Simulation summary

| Formula | Symmetry | System | observed | Method | Result |
|---|---|---|---|---|---|
| burnt lime (CaO) | - | -2% (110) biaxial strain | unstrained CaO (NaCl type, Fm-3m): smallest direct gap 6.88 eV (single crystal, 2 K, direct gap at X point) | HSE06 | calculated smallest valence-to-conduction band gap at the same k-point 5.571 eV |
| CdSn4Se5(110) slab | I4/m | 13.2 Å slab | - | HISS | calculated smallest valence-to-conduction band gap at the same k-point 1.281 eV |
| SeOCl2 | P21/m | at 1 GPa | - | HSEsol | calculated smallest valence-to-conduction band gap at the same k-point 4.220 eV; optical transition energy (median) 7.288 eV |
| Cu2InGaS4 | I-4 | +1.5% uniaxial strain parallel to [110] | - | TASK | calculated smallest valence-to-conduction band gap at the same k-point 1.359 eV |
| MgS | R3m | - | - | HSE06 | calculated smallest valence-to-conduction band gap at the same k-point 4.525 eV; directionally averaged hole effective mass (harmonic mean) 0.733 m0 |
| zinc monoselenide (ZnSe) | R3m | - | ZnSe (F-43m): band gap 2.58 eV (298 K) | PBEsol | calculated smallest valence-to-conduction band gap at the same k-point 1.265 eV |
| Ca3PbSe4 | P4/mmm | - | - | HSE06 | calculated smallest valence-to-conduction band gap at the same k-point 1.611 eV |
| ZnGeAsSb | Cc | - | - | HSE06 | calculated smallest valence-to-conduction band gap at the same k-point 0.646 eV; directionally averaged hole effective mass (harmonic mean) 0.085 m0 |
| Lu2Cu2SrPbS6 | Amm2 | -0.75% uniaxial strain parallel to [100] | - | HISS | calculated smallest valence-to-conduction band gap at the same k-point 3.129 eV; directionally averaged hole effective mass (harmonic mean) 1.658 m0 |
| Ga4Si2TeSe | I-4 | - | - | LDA | calculated smallest valence-to-conduction band gap at the same k-point 0.550 eV |
| Sr4Ga6O12S | I-43m | - | - | HSE06 | calculated smallest valence-to-conduction band gap at the same k-point 3.841 eV |
| gallium orthoniobate (GaNbO4) | C2/m | +3% (010) biaxial strain | - | HSE06 | calculated smallest valence-to-conduction band gap at the same k-point 5.575 eV; total energy per atom referenced to zero strain 19.11 meV atom⁻¹; ⟨σ∥⟩ (tension positive) 7.542 GPa |
| Mo3Se3S2Te | Cm | - | - | r2SCAN+D3(BJ) | calculated smallest valence-to-conduction band gap at the same k-point 1.017 eV |
| 4H-stannic sulfide | - | at 4.5 GPa | SnS2 (CdI2 type, P-3m1) at ambient pressure: smallest direct gap 2.88 eV (single crystal, forbidden direct transitions, optical absorption) | r2SCAN0 | calculated smallest valence-to-conduction band gap at the same k-point 3.132 eV |
| strontium magnesium molybdenum oxide (Sr2MgMoO6) | P-1 | - | optical gap 2.7 eV (at room temperature, from the onset of optical absorption) | MS-PBEl | calculated smallest valence-to-conduction band gap at the same k-point 2.526 eV |
| InGa3N4 | I-42m | - | InGa3N4 (alloy, P63mc): band gap 2.55 eV (film, 105 nm, 295 K, optical transmission) | HSE12 | calculated smallest valence-to-conduction band gap at the same k-point 2.532 eV |
| C20F18N4 | P-1 | - | - | GW (G0W0@r2SCAN) | calculated smallest valence-to-conduction band gap at the same k-point 4.211 eV |
| InCdGaF6 | P312 | +2.4% (0001) biaxial strain | - | PBE0+SOC | calculated smallest valence-to-conduction band gap at the same k-point 4.536 eV |
| SnPtS4 | P-4m2 | +2% uniaxial strain along [001] | - | r2SCAN | calculated smallest valence-to-conduction band gap at the same k-point 1.810 eV |
| ScGaAl2O6 | P-3m1 | - | - | LDA | calculated smallest valence-to-conduction band gap at the same k-point 3.403 eV |
| OsGa3 | P42/mnm | +2.4% biaxial strain in the (001) plane | - | HSE06 | calculated smallest valence-to-conduction band gap at the same k-point 1.405 eV |
| Mg5SSe4 | R3m | - | - | PBEsol | calculated smallest valence-to-conduction band gap at the same k-point 2.527 eV |
| CsAuH3(100) slab | I4/mmm | 9.3 Å slab | - | HSEsol | calculated smallest valence-to-conduction band gap at the same k-point 4.023 eV |
| TlCuHfS3(110) slab | Cmcm | 7.1 Å slab | - | LDA | calculated smallest valence-to-conduction band gap at the same k-point 1.373 eV |